Calculated properties

rock-salt CaO (space group Fm-3m, #225)
functional: MACE-MPA-0+D3(BJ) (machine-learned potential)
bulk modulus: 113 GPa
experiment: bulk modulus 111.2 GPa (powder)

KNaCuP<sub>2</sub>O<sub>7</sub> (space group P2<sub>1</sub>/c, #14)
functional: r²SCAN+U
formation energy: -2.3 eV per atom